{"compound": "VSnCs₂Cl₆", "space_group": "No. 225", "method": "r2SCAN+U+rVV10", "total magnetic moment per atom [μB per atom]": 0.00}
{"compound": "WC-type MoN", "method": "r2SCAN+DMFT at 600 K, paramagnetic", "correlation-induced mass enhancement calculated with DMFT": 1.10, "γ_DMFT per f.u. [mJ/(mol K²)]": 2.8, "maximum instantaneous local moment along a single axis (DMFT) [μB]": 1.69, "largest long-time local moment (z component, paramagnetic DMFT) [μB]": 0.10, "paramagnetic DMFT band gap [eV]": 0.0, "experiment": "MoN (P63mc): band gap = 0 eV (a metal, no gap)"}
{"compound": "layered perovskite RuSr₂O₄", "method": "r2SCAN", "Sr 4d projected DOS at the Fermi level (states/eV per Sr atom)": 0.030, "Ru 4d projected DOS at the Fermi level (states/eV per Ru atom)": 1.00, "O 2p projected DOS at the Fermi level (states/eV per O atom)": 0.11}
{"compound": "Ba₂Sb₃", "space_group": "No. 71", "method": "r2SCAN+rVV10", "Sb–Sb nearest-neighbor distance [Å]": 3.10, "dNN(Ba–Sb) [Å]": 3.58}
{"compound": "ZnLiFrTeSe", "space_group": "No. 20", "method": "PBEsol", "lowest optical phonon frequency at Γ (imaginary shown as negative) [cm^-1]": 36.73, "average high-frequency dielectric constant": 6.027, "directionally averaged long-wavelength refractive index": 2.455}
{"compound": "β-Ga₂O₃(100)–AuSn interface", "method": "r2SCAN", "interfacial energy γ [J m⁻²]": 1.25}
{"compound": "Ti2GeO6", "space_group": "P42/mnm", "method": "r2SCAN + SOC", "S (undoped, τ ∝ 1/DOS, 900 K) [μV/K]": -85}
{"compound": "IrNaCs₂F₆", "space_group": "No. 225", "method": "r2SCAN", "avg. Bader vol. (Cs) [Å3]": 30.5, "avg. Bader vol. (Na) [Å3]": 8.4, "avg. Bader vol. (Ir) [Å3]": 13.5, "avg. Bader vol. (F) [Å3]": 14.1}
{"compound": "Ag₂FeB₂O₆", "space_group": "No. 2", "method": "r2SCAN+U", "ΔE_hull [meV per atom]": 69, "density [g/cm^3]": 5.47}
{"compound": "SrAu2O4", "space_group": "I41/a", "system": "(121) surface, ending in Au over O, from the bulk band edges", "method": "HSE06", "surface electron affinity [eV]": 3.82}
{"compound": "PdBa₄P", "space_group": "No. 10", "method": "r2SCAN+rVV10", "net magnetic moment of the monolayer [μB per formula unit]": 0.36, "vertical distance between the top and bottom atoms of a layer [Å]": 3.34, "interlayer distance in the bulk crystal [Å]": 7.83, "distance of closest approach between atoms of different layers [Å]": 5.13}
{"compound": "half-Heusler BiNiY", "space_group": "No. 216", "system": "p-type carriers", "method": "r2SCAN + SOC", "remark": "The undoped crystal's own electrons and holes change the coefficient by 10 μV/K or more up to 10¹⁸ per cm³ at 300 K, up to 10¹⁹ at 600 K and up to 10²⁰ at 900 K, and the second set's often at heavier doping and lower temperature too. Those values, of which some even have their sign reversed, hang on the gap, and on giving electrons and holes the same relaxation time. HSE06 gives these bands a gap of 0.17 eV", "Seebeck coefficient at 900 K and a carrier concentration of 1e+18 cm⁻³ [μV/K]": -9, "Seebeck coefficient at 900 K and a carrier concentration of 1e+19 cm⁻³ [μV/K]": 16, "Seebeck coefficient at 900 K and a carrier concentration of 1e+20 cm⁻³ [μV/K]": 141, "Seebeck coefficient at 900 K and a carrier concentration of 1e+21 cm⁻³ [μV/K]": 79}